Simulation summary

| Formula | Space group | System | Theory | Entropy at 298.15 K [J/(mol K)] | experiment |
|---|---|---|---|---|---|
| InNaS₂ | R3̄m | - | PET-OMAD-S (machine-learned potential) | 129.64 | - |
| 3R-CuInO₂ | - | - | PBEsol | 97.00 | - |
| matlockite-type BaFCl | P4/nmm | at 3 GPa | PET-OMAD-S (machine-learned potential) | 101.67 | - |
| AgAl | P-3m1 | - | PET-OMAD-S (machine-learned potential) | 71.46 | - |
| Ca₂ClN | R3̄m | - | PBEsol | 101.68 | - |
| BaClI | P4/nmm | - | PBEsol | 140.70 | - |
| Al₂As₃Ga | P3m1 | - | PBEsol | 177.54 | - |
| F₂HLi | R3̄m | - | PET-OMAD-S (machine-learned potential) | 67.68 | standard entropy 17 cal/(mol K) (298 K) |
| ordered Hg₀.₅Zn₀.₅S | P3m1 | - | PBEsol | 74.00 | - |
| ordered In₀.₅Al₀.₅N | P3m1 | - | PET-OMAD-S (machine-learned potential) | 34.42 | - |
| In₃Pd₂ | P3̄m1 | - | PBEsol | 209.30 | - |
| TaNbC2 | P-3m1 | - | PBEsol | 82.00 | - |
| AgPt | P3̄m1 | - | PET-OMAD-S (machine-learned potential) | 80.30 | - |
| MoN₃Ta₂ | P6̄m2 | - | PET-OMAD-S (machine-learned potential) | 111.96 | - |
| tetragonal O₄PY | - | - | PBEsol | 93.54 | standard entropy 93.84 J/(mol K) (298.15 K, experimental value quoted from Gavrichev et al. 2010) |
| KLiTe | P4/nmm | - | PBEsol | 113.64 | - |